Calculated properties

## o-HfO2 (Pca2_1), Sr–Mg complex (Sr_Hf–Mg_Hf)
HSE06 results
remark: the host may rearrange around Mg_Hf–Sr_Hf(-2)
metastable (-1/-2) defect level above the top of the valence band: 1.11 eV
metastable (-1/-2) defect level below the bottom of the conduction band: 4.98 eV
metastable (-2/-3) defect level above the top of the valence band: 2.24 eV
metastable (-2/-3) defect level below the bottom of the conduction band: 3.84 eV

## DyScSb (P4/nmm), 121Sb Mössbauer spectrum
r2SCAN+rVV10 results
Sb isomer shift δ (vs. InSb): 2.05 mm/s
nuclear quadrupole coupling constant of antimony: -1.27 mm/s
Vzz(Sb): 2.89 ×10²¹ V/m²
(Vxx − Vyy)/Vzz at the Sb site: 0.00

## PtCrGeO6 (P42nm)
r2SCAN shifted to the HSE06 gap results
n∞: 3.15
ion-clamped dielectric constant: 9.95
refractive index n (λ = 589 nm): 1.46
Δn (long-wavelength limit): 0.015
Δn(589 nm): 1.141
photon energy at which the direct absorption coefficient reaches 1 μm⁻¹: 1.57 eV

## Mn2CuAs2O8 (P-1), neutral H interstitial (H_i), supercell size: 26 atoms
vdW-DF2 results
total spin magnetic moment of the cell: 19 μ_B
maximum spin magnetic moment on a single atom: 4.413 μ_B

## RbTl2TiBr6 (P-1)
r2SCAN+U+rVV10 results
atomic volume: 34.7 A^3/atom

## C20H28Na2O26Zn (C2/m)
r2SCAN+rVV10 results
formation energy relative to the convex hull: 89 meV atom⁻¹
cohesive energy: 4.78 eV atom⁻¹
crystallographic density Dx: 1.87 g cm⁻³

## beta-NbON, N-on-O antisite defect (N_O)
r2SCAN with HSE06 band edges results
remark: further charges may be stable
ZPL of the conduction-band-to-defect transition (initial charge state 0): 1.92 eV
Franck-Condon shift dFC for capture of an electron by a center of charge 0: 0.51 eV
mean phonon energy of the q → q − 1 electron-capture transition with q = 0: 57 meV
lower bound on the Huang–Rhys factor S for electron capture in charge state 0: 9.1
luminescence band maximum for radiative capture of an electron by the defect with charge 0: 1.40 eV

## Cd3Zn2SeTe4 (I-4m2)
r2SCAN+rVV10 results
atomic volume: 30.6 A^3/atom

## Zr2NiSi(100) surface (P2_1/m), NSP calculation
r2SCAN results
surface energy: 1.53 J/m2

## RuPt2Al4 (C2/m)
PBEsol results
atomic volume: 15.3 A^3/atom

## AgCuZnSiS4 (I-4)
r2SCAN results
conduction-band effective mass: 0.23 mₑ

## Zr2TiSnO8 (P2), holes
HSE06+SOC results
maximum PF/τ at 300 K: 17 ×10¹⁰ W/(m K² s)
maximum PF/τ at 600 K: 29 ×10¹⁰ W/(m K² s)
maximum PF/τ at 900 K: 33 ×10¹⁰ W/(m K² s)

## Sr3GeBr2 (Immm)
r2SCAN+rVV10 results
electron effective mass along [100]: 0.22 mₑ
electron effective mass along the c axis: 0.37 mₑ
effective electron mass in the b direction: 0.84 mₑ

## P63/mmc Ti(0001) on F-43m BN(111)B, fit 2
r2SCAN+rVV10 with HSE06 band edges results
remark: this method failed a lab check: a barrier's change between two metals on one substrate
Schottky barrier height for electrons: 4.62 eV
Schottky barrier height for holes: 1.17 eV

## IrAuCu4 (Pmmm)
PET-OMat-S (machine-learned potential) results
atomic volume: 13.4 A^3/atom

## ScF3(100)/BiSe2(100) stack
r2SCAN+rVV10 results
separation work: 0.52 J/m2
shortest interatomic distance across the interface: 2.31 Å
interface dipole barrier: 1.39 eV

## Ca2Ni3O8 (C2/m)
r2SCAN results
bulk elastic modulus: 147 GPa

## CdIn2SnBr6 (P4mm)
r2SCAN+rVV10 results
effective hole mass parallel to the ab plane: 0.62 mₑ
hole effective mass along [001]: 0.21 mₑ

## Ag2SiSe3 (Cmc2_1), holes
r2SCAN+SOC results
remark: The undoped crystal's own electrons and holes change the coefficient by 10 μV/K or more up to 10¹⁸ per cm³ at 900 K, and the second set's often at heavier doping and lower temperature too. Those values hang on the gap, and on giving electrons and holes the same relaxation time. r2SCAN usually makes a gap too narrow. HSE06 gives these bands a gap of 1.47 eV
Seebeck coefficient (1e+18 cm⁻³ doping, 600 K): 597 μV/K
Seebeck coefficient (1e+19 cm⁻³ doping, 600 K): 399 μV/K
Seebeck coefficient (1e+20 cm⁻³ doping, 600 K): 208 μV/K
Seebeck coefficient (1e+21 cm⁻³ doping, 600 K): 83 μV/K

## Na2BeO2 (P21/c)
r2SCAN results
stiffness matrix element C46: -1.7 GPa

## La6NiRuIn2 (R-3)
r2SCAN results
real part of the dielectric function at 633 nm: -2.4
ε2 at 633 nm: 22

## C8H16Cl2N2OPtS (P-1)
r2SCAN+rVV10 results
dNN(H–C): 1.09 Å
dNN(N–C): 1.16 Å
dNN(O–S): 1.47 Å
dNN(N–Pt): 1.96 Å
dNN(Pt–Cl): 2.29 Å

## C2H6O6 (P2_1/c)
rVV10 results
atomic volume: 8.2 A^3/atom
measured: volume = 8.75 Å³/atom (100 K, diffraction)

## Na2PdC2 (P-3m1)
r2SCAN+SOC results
remark: The undoped crystal's own electrons and holes change the coefficient by 10 μV/K or more up to 10¹⁹ per cm³ at 900 K, and the second set's often at heavier doping and lower temperature too. Those values hang on the gap, and on giving electrons and holes the same relaxation time. r2SCAN usually makes a gap too narrow. HSE06 gives these bands a gap of 1.49 eV
undoped electrical conductivity over relaxation time at 600 K: 0.0020 ×10¹⁸ per Ω m s
undoped electrical conductivity over relaxation time at 900 K: 0.080 ×10¹⁸ per Ω m s

## YNiSi2(100) surface (Cmcm), YNiSi2 termination above YNiSi2
r2SCAN results
surface energy: 1.66 J/m2

## Y2ZrRh3 (P-3m1)
r2SCAN results
λ_dip (reflectance): 450 nm
minimum reflectance of the dip: 36 %

## Ag5Sb3 (Cmmm)
r2SCAN results
average Bader volume per Ag atom: 18.9 Å^3
average Bader volume per Sb atom: 24.6 Å^3

## Zr2CP (R-3m)
LDA results
density of states N(E) averaged over approximately EF ± 0.2 eV: 0.342 states/eV per atom
average vF: 6.229 10⁵ m/s

## Y6Mg23Ru (Fm-3m)
r2SCAN results
stiffness matrix element C11: 56.1 GPa
stiffness matrix element C12: 36.3 GPa
stiffness matrix element C44: 33.6 GPa

## C8H14ClGaN6S2 (P-1)
r2SCAN+rVV10 results
dNN(N–H): 1.01 Å
dNN(C–H): 1.09 Å
dNN(C–N): 1.30 Å
dNN(C–S): 1.75 Å
dNN(Ga–N): 2.05 Å
dNN(Ga–Cl): 2.26 Å

## La8Sb3Te4Se (R-3m)
r2SCAN+rVV10 results
400–700 nm absorption cross section per volume of a sphere in water in the small-particle limit: 11 μm²/μm³
700–1350 nm absorption cross section per volume of a sphere in water in the small-particle limit: 19 μm²/μm³

## MnTeSe4 (C2/m), T = 300 K
r2SCAN+rVV10 results
v_median of heat carriers along the axis of smallest κ: 0.89 km/s
median phonon scattering time for heat-carrying modes in the direction of poorest heat conduction: 36 ps